Experimental results

formula	unit-cell volume (lab-measured) [Å³]
K2LiCuF6 (cubic elpasolite, Fm-3m, Z = 4)	499.6
Sr2CuB2O6 (Pnma, Z = 8, diffraction)	1116
Cs2NaLuBr6 (Fm-3m, 40 atoms per cell)	1416
LiZnP (F-43m, 12 atoms per cell, diffraction)	193
KI (NaCl structure, Fm-3m, 8 atoms per cell, x-ray diffraction)	350.7
Mo (bcc, Im-3m, 2 atoms per cell, X-ray diffraction)	31.02
Rb (A2, Im-3m, 2 atoms per cell, 293 K)	185.5
LaCuSO (P4/nmm, 8 atoms per cell)	135.9